{"formula": "HfZrNb₂Si₂", "sg": "I4mm", "xc": "r2SCAN", "convex hull distance ΔE_hull [meV/atom]": 19, "cohesive energy (E_coh) [eV/atom]": 6.48, "density of states at the Fermi level [per eV per atom]": 0.45, "unrenormalised electronic heat capacity coefficient [mJ/(mol K²)]": 6.36, "mass per unit volume [g/cc]": 7.91, "formation energy with SOC [eV/atom]": -0.771}
{"formula": "Hf₂MnAl₃", "sg": "R3̄m", "xc": "r2SCAN", "convex hull distance ΔE_hull [meV/atom]": 8, "cohesive energy (E_coh) [eV/atom]": 4.94, "density of states at the Fermi level [per eV per atom]": 0.67, "unrenormalised electronic heat capacity coefficient [mJ/(mol K²)]": 9.48, "mass per unit volume [g/cc]": 8.06, "formation energy with SOC [eV/atom]": -0.483}
{"formula": "Ta3Nb4Co6", "sg": "R-3m", "xc": "r2SCAN", "convex hull distance ΔE_hull [meV/atom]": 34, "cohesive energy (E_coh) [eV/atom]": 6.12, "density of states at the Fermi level [per eV per atom]": 0.92, "unrenormalised electronic heat capacity coefficient [mJ/(mol K²)]": 28.1, "mass per unit volume [g/cc]": 11.34, "formation energy with SOC [eV/atom]": -0.127}
{"formula": "Ba₃Au₄Sb₄", "sg": "Immm", "xc": "r2SCAN+rVV10", "convex hull distance ΔE_hull [meV/atom]": 70, "cohesive energy (E_coh) [eV/atom]": 3.82, "density of states at the Fermi level [per eV per atom]": 0.30, "unrenormalised electronic heat capacity coefficient [mJ/(mol K²)]": 7.9, "mass per unit volume [g/cc]": 8.79, "formation energy with SOC [eV/atom]": -0.817}
{"formula": "CrNi₄", "sg": "I4/m", "xc": "r2SCAN", "convex hull distance ΔE_hull [meV/atom]": 45, "cohesive energy (E_coh) [eV/atom]": 4.37, "density of states at the Fermi level [per eV per atom]": 1.38, "unrenormalised electronic heat capacity coefficient [mJ/(mol K²)]": 16.30, "mass per unit volume [g/cc]": 8.81}
{"formula": "NbMoAl₆", "sg": "P4/mmm", "xc": "r2SCAN", "convex hull distance ΔE_hull [meV/atom]": 20, "cohesive energy (E_coh) [eV/atom]": 4.60, "density of states at the Fermi level [per eV per atom]": 0.11, "unrenormalised electronic heat capacity coefficient [mJ/(mol K²)]": 2.16, "mass per unit volume [g/cc]": 4.74}
{"formula": "LaMg4Rh2", "sg": "P42/mnm", "xc": "r2SCAN", "convex hull distance ΔE_hull [meV/atom]": 16, "cohesive energy (E_coh) [eV/atom]": 3.54, "density of states at the Fermi level [per eV per atom]": 0.36, "unrenormalised electronic heat capacity coefficient [mJ/(mol K²)]": 5.95, "mass per unit volume [g/cc]": 5.11}
{"formula": "Ca₃LaY₂Te₆", "sg": "C2/m", "xc": "r2SCAN+rVV10", "convex hull distance ΔE_hull [meV/atom]": 37, "cohesive energy (E_coh) [eV/atom]": 4.64, "density of states at the Fermi level [per eV per atom]": 0.44, "unrenormalised electronic heat capacity coefficient [mJ/(mol K²)]": 12.4, "mass per unit volume [g/cc]": 5.38, "formation energy with SOC [eV/atom]": -1.751}
{"formula": "CaIrIn₂", "sg": "Pnma", "xc": "r2SCAN", "convex hull distance ΔE_hull [meV/atom]": 0.0, "cohesive energy (E_coh) [eV/atom]": 4.06, "density of states at the Fermi level [per eV per atom]": 0.28, "unrenormalised electronic heat capacity coefficient [mJ/(mol K²)]": 2.68, "mass per unit volume [g/cc]": 8.55, "formation energy with SOC [eV/atom]": -0.552}
{"formula": "Li₂PaTi₂S₆", "sg": "C2/m", "xc": "r2SCAN", "convex hull distance ΔE_hull [meV/atom]": 32, "cohesive energy (E_coh) [eV/atom]": 5.01, "density of states at the Fermi level [per eV per atom]": 0.20, "unrenormalised electronic heat capacity coefficient [mJ/(mol K²)]": 5.2, "mass per unit volume [g/cc]": 4.13, "formation energy with SOC [eV/atom]": -1.686}
{"formula": "SmPtAs", "sg": "P6₃/mmc", "xc": "r2SCAN", "remark": "4f levels left out", "convex hull distance ΔE_hull [meV/atom]": 0.0, "density of states at the Fermi level [per eV per atom]": 0.26, "unrenormalised electronic heat capacity coefficient [mJ/(mol K²)]": 1.80, "mass per unit volume [g/cc]": 11.09, "formation energy with SOC [eV/atom]": -1.386}
{"formula": "WFePt₂", "sg": "P4/mmm", "xc": "r2SCAN", "convex hull distance ΔE_hull [meV/atom]": 21, "cohesive energy (E_coh) [eV/atom]": 6.28, "density of states at the Fermi level [per eV per atom]": 0.49, "unrenormalised electronic heat capacity coefficient [mJ/(mol K²)]": 4.60, "mass per unit volume [g/cc]": 17.89, "formation energy with SOC [eV/atom]": -0.263}
{"formula": "Nb₆InSn", "sg": "Amm2", "xc": "r2SCAN", "convex hull distance ΔE_hull [meV/atom]": 21, "cohesive energy (E_coh) [eV/atom]": 5.67, "density of states at the Fermi level [per eV per atom]": 0.72, "unrenormalised electronic heat capacity coefficient [mJ/(mol K²)]": 13.68, "mass per unit volume [g/cc]": 8.76, "formation energy with SOC [eV/atom]": -0.137}
{"formula": "TiOsGe", "sg": "Ima2", "xc": "r2SCAN", "convex hull distance ΔE_hull [meV/atom]": 0.0, "cohesive energy (E_coh) [eV/atom]": 6.14, "density of states at the Fermi level [per eV per atom]": 0.27, "unrenormalised electronic heat capacity coefficient [mJ/(mol K²)]": 1.89, "mass per unit volume [g/cc]": 11.49, "formation energy with SOC [eV/atom]": -0.565}
{"formula": "TiV₂Pd", "sg": "P4₂/mmc", "xc": "r2SCAN", "convex hull distance ΔE_hull [meV/atom]": 65, "cohesive energy (E_coh) [eV/atom]": 4.75, "density of states at the Fermi level [per eV per atom]": 0.90, "unrenormalised electronic heat capacity coefficient [mJ/(mol K²)]": 8.52, "mass per unit volume [g/cc]": 7.30}
{"formula": "CuZn6Al2", "sg": "C2/m", "xc": "r2SCAN", "convex hull distance ΔE_hull [meV/atom]": 80, "cohesive energy (E_coh) [eV/atom]": 2.20, "density of states at the Fermi level [per eV per atom]": 0.24, "unrenormalised electronic heat capacity coefficient [mJ/(mol K²)]": 5.04, "mass per unit volume [g/cc]": 6.18}
{"formula": "SrRhCu₂Ga₄", "sg": "R3̄m", "xc": "r2SCAN", "convex hull distance ΔE_hull [meV/atom]": 83, "cohesive energy (E_coh) [eV/atom]": 3.68, "density of states at the Fermi level [per eV per atom]": 0.32, "unrenormalised electronic heat capacity coefficient [mJ/(mol K²)]": 5.92, "mass per unit volume [g/cc]": 6.97}
{"formula": "VCrFe", "sg": "P4/nmm", "xc": "r2SCAN", "convex hull distance ΔE_hull [meV/atom]": 0.0, "cohesive energy (E_coh) [eV/atom]": 4.35, "density of states at the Fermi level [per eV per atom]": 0.42, "unrenormalised electronic heat capacity coefficient [mJ/(mol K²)]": 3.00, "mass per unit volume [g/cc]": 6.97}
{"formula": "La₆PTe₅", "sg": "C2/m", "xc": "r2SCAN+rVV10", "convex hull distance ΔE_hull [meV/atom]": 0.0, "cohesive energy (E_coh) [eV/atom]": 5.32, "density of states at the Fermi level [per eV per atom]": 0.54, "unrenormalised electronic heat capacity coefficient [mJ/(mol K²)]": 15.1, "mass per unit volume [g/cc]": 6.35, "formation energy with SOC [eV/atom]": -1.866}
{"formula": "Ru5Ir", "sg": "P-62m", "xc": "r2SCAN", "convex hull distance ΔE_hull [meV/atom]": 0.0, "cohesive energy (E_coh) [eV/atom]": 6.47, "density of states at the Fermi level [per eV per atom]": 0.72, "unrenormalised electronic heat capacity coefficient [mJ/(mol K²)]": 10.20, "mass per unit volume [g/cc]": 14.19, "formation energy with SOC [eV/atom]": -0.042}
{"formula": "Zr₄PSe₅", "sg": "C2/m", "xc": "r2SCAN", "convex hull distance ΔE_hull [meV/atom]": 32, "cohesive energy (E_coh) [eV/atom]": 5.46, "density of states at the Fermi level [per eV per atom]": 0.36, "unrenormalised electronic heat capacity coefficient [mJ/(mol K²)]": 8.6, "mass per unit volume [g/cc]": 5.66}
{"formula": "TaNi₆Sn", "sg": "P4/mmm", "xc": "r2SCAN", "convex hull distance ΔE_hull [meV/atom]": 6, "cohesive energy (E_coh) [eV/atom]": 5.13, "density of states at the Fermi level [per eV per atom]": 0.51, "unrenormalised electronic heat capacity coefficient [mJ/(mol K²)]": 9.60, "mass per unit volume [g/cc]": 11.02, "formation energy with SOC [eV/atom]": -0.240}
{"formula": "BaPdZn", "sg": "P6₃/mmc", "xc": "r2SCAN", "convex hull distance ΔE_hull [meV/atom]": 0.0, "cohesive energy (E_coh) [eV/atom]": 3.08, "density of states at the Fermi level [per eV per atom]": 0.49, "unrenormalised electronic heat capacity coefficient [mJ/(mol K²)]": 3.48, "mass per unit volume [g/cc]": 6.43}
{"formula": "Mn₃Zn₂₂", "sg": "C2/m", "xc": "r2SCAN", "convex hull distance ΔE_hull [meV/atom]": 21, "cohesive energy (E_coh) [eV/atom]": 1.71, "density of states at the Fermi level [per eV per atom]": 0.25, "unrenormalised electronic heat capacity coefficient [mJ/(mol K²)]": 14.8, "mass per unit volume [g/cc]": 7.37}
{"formula": "Fe₅NiRh₆", "sg": "Cmmm", "xc": "r2SCAN", "convex hull distance ΔE_hull [meV/atom]": 0.0, "cohesive energy (E_coh) [eV/atom]": 5.25, "density of states at the Fermi level [per eV per atom]": 0.54, "unrenormalised electronic heat capacity coefficient [mJ/(mol K²)]": 15.2, "mass per unit volume [g/cc]": 9.95}
{"formula": "NiSbTe", "sg": "P21/c", "xc": "r2SCAN", "convex hull distance ΔE_hull [meV/atom]": 26, "cohesive energy (E_coh) [eV/atom]": 3.37, "density of states at the Fermi level [per eV per atom]": 0.56, "unrenormalised electronic heat capacity coefficient [mJ/(mol K²)]": 3.93, "mass per unit volume [g/cc]": 7.74, "formation energy with SOC [eV/atom]": -0.204}
{"formula": "CaCu5-type ThNi₅", "measured": "Sommerfeld coefficient 38.28 mJ/(mol K²) (Haucke compound, polycrystal, low-temperature calorimetry), formation enthalpy -209 kJ/mol (by direct synthesis calorimetry)", "xc": "r2SCAN", "convex hull distance ΔE_hull [meV/atom]": 0.0, "cohesive energy (E_coh) [eV/atom]": 5.23, "density of states at the Fermi level [per eV per atom]": 0.78, "unrenormalised electronic heat capacity coefficient [mJ/(mol K²)]": 11.04, "mass per unit volume [g/cc]": 10.6, "formation energy with SOC [eV/atom]": -0.374}
{"formula": "Pr₂MgGe₂", "sg": "P4/mbm", "xc": "r2SCAN", "convex hull distance ΔE_hull [meV/atom]": 0.0, "density of states at the Fermi level [per eV per atom]": 0.35, "unrenormalised electronic heat capacity coefficient [mJ/(mol K²)]": 4.10, "mass per unit volume [g/cc]": 5.98}
{"formula": "Mg₂Pt₉Cu", "sg": "P4/mmm", "xc": "r2SCAN", "convex hull distance ΔE_hull [meV/atom]": 0.0, "cohesive energy (E_coh) [eV/atom]": 5.33, "density of states at the Fermi level [per eV per atom]": 0.85, "unrenormalised electronic heat capacity coefficient [mJ/(mol K²)]": 24.1, "mass per unit volume [g/cc]": 17.32, "formation energy with SOC [eV/atom]": -0.440}
{"formula": "Sc2Ni2Ga", "sg": "C2/c", "xc": "r2SCAN", "convex hull distance ΔE_hull [meV/atom]": 8, "cohesive energy (E_coh) [eV/atom]": 4.65, "density of states at the Fermi level [per eV per atom]": 0.64, "unrenormalised electronic heat capacity coefficient [mJ/(mol K²)]": 7.55, "mass per unit volume [g/cc]": 5.84}
{"formula": "ZrPtSb", "sg": "Pnma", "xc": "r2SCAN", "convex hull distance ΔE_hull [meV/atom]": 184, "cohesive energy (E_coh) [eV/atom]": 5.47, "density of states at the Fermi level [per eV per atom]": 0.69, "unrenormalised electronic heat capacity coefficient [mJ/(mol K²)]": 4.89, "mass per unit volume [g/cc]": 11.21, "formation energy with SOC [eV/atom]": -0.812}
{"formula": "MnRuIrSi", "sg": "F4̄3m", "xc": "r2SCAN", "convex hull distance ΔE_hull [meV/atom]": 10, "cohesive energy (E_coh) [eV/atom]": 5.91, "density of states at the Fermi level [per eV per atom]": 0.36, "unrenormalised electronic heat capacity coefficient [mJ/(mol K²)]": 3.40, "mass per unit volume [g/cc]": 11.97, "formation energy with SOC [eV/atom]": -0.574}